Simulation summary

At the DFT-r2SCAN level, tetragonal Zr2Co (No. 140) shows a m_spin(Co) of 0.89 μB. When Co2MnGe (Fm-3m) is measured, the ordered moment is 0.93 μB (for Co, XMCD) and the ordered moment is 3.25 μB (for Mn, XMCD). According to revTPSS, full-Heusler Co2MnGe has a m_spin(Co) of 1.04 μB and a m_spin(Mn) of 2.94 μB.